Calculated properties

Calculations on Ba<sub>2</sub>CaB<sub>6</sub>O<sub>12</sub> (R-3, no. 148) with HSE06 yield a mean atomic volume of 12.7 A^3/atom. Measurements on it find a volume of 12.48 Å³/atom (diffraction).
With phonons alone in PBEsol, at 300 K, we obtain for YZnSi (P-6m2) an electron mean free path at 300 K of 7.3 nm.
Calculations on RbNaTa2O6 (P4/mmm) with r2SCAN yield a mean atomic volume of 12.7 A^3/atom.
Calculations on NaLi<sub>4</sub>F<sub>5</sub> (I4/m, no. 87) with r2SCAN yield a mean atomic volume of 8.9 A^3/atom.
Calculations on Cu2ZrBr6 (R-3) with r²SCAN+D4 yield a net spin moment of 0.00 μB per atom.
Calculations on Hg2AgAsBr2 (Pna21, no. 33) with r2SCAN yield a mean atomic volume of 29.8 A^3/atom.
With r2SCAN, we obtain for K<sub>3</sub>(NO<sub>2</sub>)<sub>2</sub>I (Cm, no. 8) a calculated direct band gap of 3.06 eV.
Calculations on GaAl<sub>2</sub>CrO<sub>6</sub> (R3, no. 146) with r²SCAN+U yield an E(lowest non-FM order) − E(FM) of -70.5 meV per magnetic atom.
With r2SCAN, we obtain for Y5RhSi4 (P21/m) a ΔE<sub>f</sub> of -0.86 eV/atom.
Calculations on KZnP (P6<sub>3</sub>/mmc, no. 194) with HSE06 yield a calculated bandgap energy of 1.62 eV.
With r²SCAN+rVV10, we obtain for CaTe<sub>2</sub>O<sub>5</sub> (Fmm2, no. 42) a mean atomic volume of 14.5 A^3/atom. Experiment gives CaTe2O5 (P21/c) a volume of 16.87 Å³/atom (293 K, diffraction).
Calculations on cubic perovskite RbPbF3 (Pm-3m) with r2SCAN yield a mean atomic volume of 22.1 A^3/atom.
With r²SCAN+rVV10, we obtain for rhombohedral trilead bis(orthophosphate) a calculated direct band gap of 3.99 eV.
Calculations on rock-salt LaTe (Fm-3m) with PBE yield a ΔE<sub>f</sub> of -1.59 eV/atom. In experiments on it, the formation enthalpy is -279.2 kJ/mol (298 K, Knudsen effusion mass spectrometry).
Calculations on GeSbSe (Pnna, no. 52) (under biaxial strain of +1.5% in the (001) plane) with HSE06@PBE yield a calculated bandgap energy of 1.16 eV.
Calculations on GaAlAs<sub>2</sub> (P3m1, no. 156) with PBE+D3(BJ) yield a calculated minimum vertical band gap of 0.799 eV.
Calculations on Ba2GdTaO6 (Fm-3m) with r2SCAN yield a crystal density of 7.61 g/cm³, a ΔE vs. competing phases of -67 meV per atom and a cohesive energy (E<sub>coh</sub>) of 6.73 eV/atom.
Calculations on BaCuP (P213) with r²SCAN+rVV10 yield a mean atomic volume of 22.6 A^3/atom.
With r²SCAN+rVV10, we obtain for ZrTi<sub>2</sub>O<sub>3</sub> (P-62m, no. 189) an EFG asymmetry parameter η at Ti of 0.00 and a C<sub>Q</sub>(⁴⁹Ti) of 11.68 MHz.
With r²SCAN+rVV10, we obtain for HgMn<sub>2</sub>Te<sub>2</sub> (I4/mmm, no. 139) a crystal density of 6.44 g/cm³, a ΔE vs. competing phases of 53 meV per atom and a cohesive energy (E<sub>coh</sub>) of 2.94 eV/atom.
With HSE03, we obtain for a nanosheet of Hf<sub>2</sub>TiSnS<sub>8</sub> (Pm, no. 6) (2 monolayers) a calculated bandgap energy of 1.14 eV.
Calculations on Zr<sub>4</sub>CuSi (I422, no. 97) with linear response in PBEsol yield an EPC constant λ of 0.56.
With a model fitted to full electron-phonon transport (PBEsol, on bands fitted to HSE06's), we obtain for MgH2 (I41/amd) (carriers: holes) an optimal orientation-averaged p-type S²σ from a model fitted to full e-ph matrix elements of 16 μW/(cm K²).
Calculations on BaCaNi4P4 (P4/mmm) with r2SCAN yield a mean atomic volume of 16.3 A^3/atom.